Calculations on TaAs₂ (space group C2/m, No. 12) with AM05 (remark: doubtful: it includes the strain energy of another functional's geometry) yield a formation energy of -0.51 eV/atom.
With r²SCAN, we obtain for Sr2FeH6 (space group Fm-3m) a mean Bader charge (Sr) of 1.49 e, a mean Bader charge (Fe) of 0.40 e and a mean Bader charge (H) of -0.56 e.
Calculations on RhPd₂Bi (space group Pmma, No. 51) with r2SCAN+rVV10 yield a mean energy of a set of vacancies of 0.56 eV.
With r²SCAN, we obtain for Sc(H₂PO₄)₃ (space group R3c, No. 161) (remark: without LO-TO splitting) a highest zone-center phonon of 3495 cm-1.
With HSE, we obtain for SrY₂H₈ (space group Immm, No. 71) a theoretical least direct gap of 2.36 eV and a theoretical band gap with spin-orbit coupling of 1.70 eV.
With HSE06+D3(BJ), we obtain for SiP (space group R3̄m, No. 166) a theoretical band gap of 0.60 eV. In experiments on SiP (Cmc21), the band gap is 1.71 eV.
Calculations on LaRh2PtB (space group P4/mmm) with GGA-PBEsol yield a volume of 15.5 Å³/atom.
With r²SCAN, we obtain for the MgSe₂O₅ (001) surface (space group Pbcn, No. 60) (top layer Se, then O, from the bulk band edges) a surface ionization energy of 5.94 eV.
Calculations on KGaSe₂ (space group C2/c, No. 15) (+1.6% biaxial strain in the (001) plane) with HSE yield a theoretical band gap of 3.44 eV.
Calculations on BaPb2Te3 (space group P-3m1) with GGA-PBEsol yield a hole mass (harmonic mean over directions) of 0.258 m_e and a median energy of the optical transitions of 2.788 eV.
Calculations on PtCrO2 (space group R-3m) with r²SCAN yield a mean spins with what they induce (Cr) of 2.88 μB.
With r²SCAN, we obtain for Ag8Mg3Ga4IrF28 (space group Pm) a shear modulus of 24 GPa and a Young's modulus of 63 GPa.
Calculations on Mg₂HgGe (space group Fm3̄m, No. 225) with GGA-PBEsol yield a bulk modulus of 61 GPa.
Calculations on valence-band holes in Zr₂Ni₂AlSb (space group I4̄2d, No. 122) with r2SCAN+SOC (remark: The undoped crystal's own electrons and holes change the coefficient by 10 μV/K or more up to 10¹⁹ per cm³ at 600 K and up to 10²⁰ at 900 K, and the second set's often at heavier doping and lower temperature too. Those values, of which some even have their sign reversed, hang on the gap, and on giving electrons and holes the same relaxation time. HSE06 gives these bands a gap of 0.71 eV) yield a highest power factor over relaxation time (300 K) of 23 ×10¹⁰ W/(m K² s), a highest power factor over relaxation time (600 K) of 36 ×10¹⁰ W/(m K² s) and a highest power factor over relaxation time (900 K) of 40 ×10¹⁰ W/(m K² s).
With r2SCAN+rVV10 shifted to the HSE06 gap, we obtain for KSr₂SbBr₈ (space group P2/m, No. 10) a refractive index at 589 nm (at 36° from c) of 2.02, a refractive index at 589 nm (along b) of 2.02 and a refractive index at 589 nm (at 36° from a) of 2.03.
With DD-r2SCANH, we obtain for Pb₄HgS₂Se₃ (space group R3m, No. 160) a theoretical smallest direct gap of 1.553 eV.
Calculations on BaO₂ (001) (I4/mmm)/MgGeAs₂ (001) (I4̄2d) with r2SCAN+rVV10 with HSE06 band edges yield a valence offset (film less substrate) of -0.822 eV and a conduction offset (film less substrate) of 1.52 eV.
With r²SCAN, we obtain for RbEuP₄O₁₂ (space group P2₁/c, No. 14) a bulk over shear modulus of 1.69, a longitudinal sound speed of 5.27 km/s, a transverse sound speed of 3.03 km/s, a mean sound speed of 3.37 km/s, a Debye temperature of 418 K and a minimum lattice thermal conductivity of 1.1 W/(m K).
Calculations on CaPdO(AsO4) (space group P-1) with HSE yield a theoretical least direct gap of 1.19 eV.
With r2SCAN+U, we obtain for NiP₂O₇ (space group P2₁, No. 4) an electron Frohlich coupling of 0.702, an electron polaron binding of 68 meV, an electron polaron mass of 1.1 m_e and a mean longitudinal polar phonon of 96 meV.
With r²SCAN, we obtain for RbNaAl₂Si₂ (space group P4mm, No. 99) a colour CIELAB (L*) of 69, a colour CIELAB (a*) of 3, a colour CIELAB (b*) of -6 and a colour CIELAB (C*) of 7.
Calculations on La₃ScIr₈ (space group R3m, No. 160) with r²SCAN yield a width of hyperbolic range of 0.00 eV and a mean interband ε2 from 800 to 2500 nm of 64.
With r²SCAN, we obtain for LaFeN3 (space group C2/m) a volume of 16.0 Å³/atom.
With r²SCAN, we obtain for CaY₂Al₉ (space group R3̄m, No. 166) an interband ε2 (0.5 eV) of 128, an interband ε2 (0.75 eV) of 76, an interband ε2 (1 eV) of 55, an interband ε2 (1.25 eV) of 47, an interband ε2 (1.5 eV) of 40 and an interband ε2 (2 eV) of 25.
Calculations on the Y₅Hf₃N₈ (100) surface (space group P4/mmm, No. 123) with r²SCAN yield a surface energy of 1.21 J/m2.
Calculations on Mg₂Ru₅SnSi₂ (space group P4/mbm, No. 127) with r²SCAN yield a net spin moment (with spin-orbit coupling) of 1.34 μB per formula unit.
With r²SCAN, we obtain for LaPtIn (space group P6̄2m, No. 189) a superconducting temperature at other mu star (0.10) of 2.3 K and a superconducting temperature at other mu star (0.16) of 0.94 K.
Calculations on orthorhombic Ba2SiO4 (space group Pnma) with r²SCAN yield a rms displacement along one axis at 0 K (Ba) of 0.038 Å, a rms displacement along one axis at 0 K (Si) of 0.042 Å and a rms displacement along one axis at 0 K (O) of 0.065 Å.
With r2SCAN+rVV10, we obtain for RbBeCrTe₃ (space group Cmcm, No. 63) a volume of 28.6 Å³/atom.
Calculations on Mg4Rh2AlSi (space group P-6m2) with r²SCAN yield a nearest neighbours (Rh–Al) of 2.43 Å, a nearest neighbours (Rh–Si) of 2.43 Å, a nearest neighbours (Mg–Rh) of 2.84 Å and a nearest neighbours (Mg–Mg) of 2.85 Å.
With r2SCAN+rVV10 with HSE06 band edges, we obtain for antisite Se on the Te sublattice (SeTe) in AgInTeSe (space group Cc, No. 9) (in the growth that favours it most) a formation energy with Fermi level at valence band top (charge 0) of 0.05 eV.
With HSE06+SOC, we obtain for ScRhSi₂ (space group Pnma, No. 62) a undoped conductivity over relaxation time (c, 300 K) of 32 ×10¹⁸ per Ω m s, a undoped conductivity over relaxation time (c, 600 K) of 32 ×10¹⁸ per Ω m s and a undoped conductivity over relaxation time (c, 900 K) of 32 ×10¹⁸ per Ω m s.